Computed values

r2SCAN run on tetragonal PtLaGe [I4_1md, No. 109] finished: vibrational entropy (50 K) = 23.1 J/(mol K), vibrational entropy (100 K) = 57.3 J/(mol K), vibrational entropy (200 K) = 102.6 J/(mol K), vibrational entropy (298 K) = 131.1 J/(mol K), vibrational entropy (600 K) = 182.7 J/(mol K), vibrational entropy (1000 K) = 220.8 J/(mol K)
r2SCAN+rVV10 run on a-La0.31Zr0.31Y0.2Ta0.18O1.835 (remark: a learned potential made the glass) finished: vibrational entropy at 300 K = 2.63 k_B per atom, zero-point energy = 61.7 meV/atom
r2SCAN+U run on BaMn4O8 [I4/m] finished: energy above hull = 56 meV/atom, states at Fermi level = 0.17 per eV per atom, unenhanced Sommerfeld coefficient = 5.2 mJ/(mol K²), density = 5.60 g/cm³ [experimental value: BaMn4O8 (hollandite): density 4.9 g/cm³]
r2SCAN run on cubic Al2IrCo [Fm-3m, No. 225] finished: energy above hull = 0.0 meV/atom, cohesive energy = 5.58 eV/atom, states at Fermi level = 0.23 per eV per atom, unenhanced Sommerfeld coefficient = 2.12 mJ/(mol K²), density = 10.04 g/cm³, formation energy with spin-orbit coupling = -0.805 eV/atom
r2SCAN+rVV10 run on tetragonal CuRb5O2Te [P4/mmm, No. 123] finished: isochoric heat capacity (50 K) = 119.7 J/(mol K), isochoric heat capacity (100 K) = 170.1 J/(mol K), isochoric heat capacity (200 K) = 199.8 J/(mol K), isochoric heat capacity (298 K) = 210.6 J/(mol K), isochoric heat capacity (600 K) = 220.5 J/(mol K), isochoric heat capacity (1000 K) = 223.2 J/(mol K)
PBEsol+DMFT run on monoclinic Ti4C2O [C2/m, No. 12] finished: electronic heat capacity coefficient γ = 9.261 mJ/(mol K²)
r2SCAN run on tetragonal Pd2GdSi2 [I4/mmm, No. 139] finished: vibrational entropy (50 K) = 17.0 J/(mol K), vibrational entropy (100 K) = 55.0 J/(mol K), vibrational entropy (200 K) = 118.0 J/(mol K), vibrational entropy (298 K) = 162.0 J/(mol K), vibrational entropy (600 K) = 245.0 J/(mol K), vibrational entropy (1000 K) = 308.0 J/(mol K)
r2SCAN, harmonic, at constant volume run on tetragonal Au3RhZr2 [P4mm, No. 99] finished: harmonic heat capacity at 298 K by r2SCAN = 145.2 J/(mol K)
PBEsol+DMFT run on monoclinic Ti3ZrHf4O4 [Cm, No. 8], +1.6% equibiaxial strain in (010), other strain components zero finished: electronic heat capacity coefficient γ = 9.24 mJ/(mol K²)
r2SCAN run on Fe2Rh5Pd [I4/mmm] finished: energy above hull = 41 meV/atom, cohesive energy = 5.17 eV/atom, states at Fermi level = 0.73 per eV per atom, unenhanced Sommerfeld coefficient = 13.84 mJ/(mol K²), density = 11.16 g/cm³
r2SCAN run on monoclinic HgAgLi3 [C2/c, No. 15] finished: energy above hull = 15 meV/atom, cohesive energy = 1.86 eV/atom, states at Fermi level = 0.30 per eV per atom, unenhanced Sommerfeld coefficient = 3.55 mJ/(mol K²), density = 6.53 g/cm³, formation energy with spin-orbit coupling = -0.270 eV/atom
r2SCAN run on orthorhombic SnPt2 [Pnma, No. 62] finished: energy above hull = 73 meV/atom, cohesive energy = 5.26 eV/atom, states at Fermi level = 0.27 per eV per atom, unenhanced Sommerfeld coefficient = 1.89 mJ/(mol K²), density = 16.14 g/cm³, formation energy with spin-orbit coupling = -0.338 eV/atom
r2SCAN run on monoclinic Cu2RuLa8 [C2/m, No. 12] finished: energy above hull = 66 meV/atom, cohesive energy = 4.25 eV/atom, states at Fermi level = 0.98 per eV per atom, unenhanced Sommerfeld coefficient = 25.4 mJ/(mol K²), density = 6.80 g/cm³
r2SCAN run on BaPt4Ga4 [P42/nmc] finished: energy above hull = 55 meV/atom, cohesive energy = 4.78 eV/atom, states at Fermi level = 0.36 per eV per atom, unenhanced Sommerfeld coefficient = 7.65 mJ/(mol K²), density = 11.48 g/cm³, formation energy with spin-orbit coupling = -0.736 eV/atom
r2SCAN run on rhombohedral Zn17NbZr [R3m, No. 160] finished: energy above hull = 52 meV/atom, cohesive energy = 2.05 eV/atom, states at Fermi level = 0.28 per eV per atom, unenhanced Sommerfeld coefficient = 12.7 mJ/(mol K²), density = 7.82 g/cm³
r2SCAN run on orthorhombic RuS2 [Pnnm, No. 58] finished: vibrational entropy (50 K) = 1.5 J/(mol K), vibrational entropy (100 K) = 9.9 J/(mol K), vibrational entropy (200 K) = 35.7 J/(mol K), vibrational entropy (298 K) = 58.5 J/(mol K), vibrational entropy (600 K) = 105.9 J/(mol K), vibrational entropy (1000 K) = 143.1 J/(mol K) [experimental value: RuS2 (Pa-3): standard entropy 56.04 J/(mol K) (powder, 298.15 K, adiabatic calorimetry)]